## YNiIn2 (Cmcm)
r²SCAN results
average linear thermal expansion coefficient at 300 K: 13.5 ppm/K
mean coefficient of linear thermal expansion from 300 to 1000 K: 13.9 ppm/K
αL (full QHA, 300 K): 14.6 ppm/K
mode-averaged Grüneisen parameter ⟨γ⟩ at T = 300 K: 1.79
thermal pressure slope αV·KT at 300 K: 3.5 MPa/K
volumetric expansion from zero-point vibrations relative to the static lattice: 0.39 % of volume

## monoclinic rubidium vanadium(III) pyrophosphate (P21/c)
r²SCAN+U results
local magnetic moment on V: 1.54 μ_B

## rhombohedral copper trifluoride (R-3c), -2.4% biaxial strain in the (10-10) plane
r²SCAN results
remark: without LO-TO splitting
top zone-centre optical mode: 601 cm⁻¹

## hexagonal K3LuMn2O7 (P63/mmc)
PBE+U results
volume per atom: 17.7 Å³ per atom

## cubic Cr3Ni (Pm-3n)
MS0 results
density of states N(E) averaged over approximately EF ± 0.4 eV: 1.358 states/eV per atom

## monoclinic yttrium digermanate (P21/m)
GGA-PBEsol results
volume per atom: 13.6 Å³ per atom
experiment: Y2Ge2O7 (P43212): volume = 13.01 Å³/atom (295 K, diffraction)

## orthorhombic BaCdS2 (101) surface (Pnma)
r²SCAN+rVV10 results
surface ionization potential: 4.87 eV

## cubic La3S4 (I-43d)
r²SCAN results
absorption cross section per unit volume of a small sphere in water from 400 to 700 nm: 4.3 μm²/μm³
absorption cross section per unit volume of a small sphere in water from 700 to 1350 nm: 11 μm²/μm³